Computed values

## tetragonal Hf2ZrVO8 in P-42m
r2SCAN results
formation energy: -3.53 eV per atom

## CsClF4 in I4/mcm
r2SCAN results
formation energy: -1.54 eV per atom

## tetragonal ZnFeO2 in P-4m2
PBE0 results
formation energy: -1.52 eV per atom

## SrMgCu4 in F-43m
r2SCAN results
formation energy: -0.01 eV per atom

## Y2C electride in R-3m
optB86b-vdW results
formation energy: -0.37 eV per atom

## K2FeNp3O12 in P-1
r2SCAN+U results
formation energy: -2.51 eV per atom

## monoclinic Pd3V4Te16 in C2/m
r2SCAN+rVV10 results
formation energy: -0.34 eV per atom

## Ti2Ag in Cmmm
PBEsol results
formation energy: 0.07 eV per atom
experiment: Ti2Ag (I4/mmm): formation enthalpy -0.02384 eV/atom (powder, direct synthesis calorimetry)

## Pt2Ni3Cu5 in P-6m2
vdW-DF2 results
remark: doubtful: it includes the strain energy of another functional's geometry
formation energy: 0.13 eV per atom

## rhombohedral Sn2AsTe in R-3m
LDA results
formation energy: -0.12 eV per atom

## monoclinic YBiO3 in C2/c
r2SCAN results
formation energy: -2.55 eV per atom

## cubic FeRh2Zn in Fm-3m
r2SCAN results
formation energy: -0.40 eV per atom

## orthorhombic La2ZnO4 in Pnma
r2SCANh results
formation energy: -3.09 eV per atom

## tetragonal HoBi2O4I in P4/mmm
r2SCAN results
formation energy: -2.16 eV per atom

## rhombohedral RbCa2O6At in R-3
PBEsol results
formation energy: -1.70 eV per atom

## tetragonal BaGaAlSe4 in P4/nbm
HSE06 results
formation energy: -1.37 eV per atom

## LaAcAl2O6 in P4/mmm
HSE06 results
formation energy: -3.42 eV per atom

## hexagonal EuAuP in P63/mmc
r2SCAN results
formation energy: -1.07 eV per atom

## rhombohedral (N2O)(CF4)2(PF5)5 in R3m
r2SCAN+rVV10 results
formation energy: -2.44 eV per atom

## ZrMoS3Te in P3m1
LDA results
remark: doubtful: it includes the strain energy of another functional's geometry
formation energy: -0.99 eV per atom

## rhombohedral Mo3Pt2Cu3 in R32
r2SCAN-L results
remark: doubtful: it includes the strain energy of another functional's geometry
formation energy: 0.12 eV per atom

## trigonal Si2GeSSe5 in P3m1
r2SCAN+rVV10 results
formation energy: -0.35 eV per atom

## orthorhombic ErIrGa in Pnma
r2SCAN results
formation energy: -0.99 eV per atom

## NiN2Se2 in C2/m
r2SCAN+rVV10 results
formation energy: -0.18 eV per atom